[HSE06] Pb6SSeTe4 [P1]: calculated widest gap near the Fermi level = 1.097 eV, calculated gap between filled and empty levels = 1.097 eV
[BEEF-vdW] La3BiO6 [R-3], Br atom occupying an O lattice site (Br_O) (site 2 of 2), substitution level 1/24: calculated widest gap near the Fermi level = 1.582 eV, calculated gap between filled and empty levels = 0.727 eV
[PBEsol] CaYAgS3 [C2/m], Bi substituting for S (next to 4 Ag and 2 Y), 1 in 18: calculated widest gap near the Fermi level = 0.305 eV, calculated gap between filled and empty levels = 0.000 eV
[HSE06] AgAlS2 [P3m1], Sn atom occupying an Al lattice site (Sn_Al), substitution level 1/9: calculated widest gap near the Fermi level = 1.781 eV, calculated gap between filled and empty levels = 0.000 eV [experiment: undoped AgAlS2 (I-42d): band gap 3.13 eV (single crystal, room-temperature gap)]
[PBEsol+D3] CsCuZnSe2 [Cmme], S substituting for Se, 25% S: calculated widest gap near the Fermi level = 1.853 eV, calculated gap between filled and empty levels = 1.853 eV
[GW (G0W0@r2SCAN)] LiAlSe2 [I-42d]: calculated widest gap near the Fermi level = 4.446 eV, calculated gap between filled and empty levels = 4.446 eV [experiment: LiAlSe2 (Pna21): band gap 3.6 eV (powder, optical band gap)]